{"compound": "BaZrS3", "space_group": "C2/m", "method": "DFT-HSE06", "calculated minimum direct band gap [eV]": 0.91, "calculated band gap with SOC [eV]": 0.88, "measured": "BaZrS3 (distorted perovskite, Pnma): band gap = 1.7 eV (powder, photoluminescence and diffuse reflectance); BaZrS3 (orthorhombic perovskite, Pnma): band gap = 1.96 eV (single crystal, 80 K, photoluminescence)"}
{"compound": "LiAuGe2Cl6", "space_group": "P1", "method": "DFT-r2SCAN", "calculated minimum direct band gap [eV]": 3.63}